Computed values

AgScSe2 [P-3m1]
functional: r²SCAN
average volume per atom: 21.8 Å³/atom

rhombohedral Mo₆Ti₇ [R-3m, rhombohedral], biaxially strained by -0.75% in the (0001) plane
functional: r²SCAN
average volume per atom: 16.6 Å³/atom

tetragonal NbZrGe₂Sb₂ [P4mm, tetragonal]
functional: r²SCAN
average volume per atom: 20.1 Å³/atom

orthorhombic Pb₃Sn₂Si₃ [Cmm2, orthorhombic], biaxially strained by +1% in the (001) plane
functional: vdW-DF-cx
average volume per atom: 31.8 Å³/atom

CsLiPuCl5 [C2/c]
functional: r2SCAN+U
average volume per atom: 33.8 Å³/atom

monoclinic NbSe₃ [P2₁/m, monoclinic]
functional: r2SCAN+rVV10
average volume per atom: 21.4 Å³/atom

rhombohedral CdHg₄Sr₃O₈ [R-3m, rhombohedral]
functional: r²SCAN
average volume per atom: 19.2 Å³/atom

K3YF6 [P21/c]
functional: r2SCAN+rVV10
average volume per atom: 18.1 Å³/atom

trigonal SnIn₂Ag [P-3m1, trigonal]
functional: r²SCAN
average volume per atom: 25.8 Å³/atom

tetragonal Sn₃Ru₄Hf [I4/mmm, tetragonal]
functional: r²SCAN
average volume per atom: 16.4 Å³/atom

Pd6GeSi2 [P-6]
functional: r²SCAN
average volume per atom: 14.4 Å³/atom

monoclinic VCaP₄O₁₂ [C2/c, monoclinic]
functional: r2SCAN+U
average volume per atom: 13.2 Å³/atom

Sc3HfTi2P6 [C2/m]
functional: HSE
average volume per atom: 17.2 Å³/atom

orthorhombic TaTiB₄ [Immm, orthorhombic]
functional: r²SCAN
average volume per atom: 8.8 Å³/atom

rhombohedral KN₃ [R-3m, rhombohedral]
functional: GGA-PBEsol
average volume per atom: 20.0 Å³/atom
experiment: KN3 (I4/mcm): volume 16.62 Å³/atom (diffraction)

four-layer hexagonal RuBaO₃
functional: r²SCAN
average volume per atom: 13.7 Å³/atom
experiment: RuBaO3 (R-3m): volume 13.78 Å³/atom (diffraction)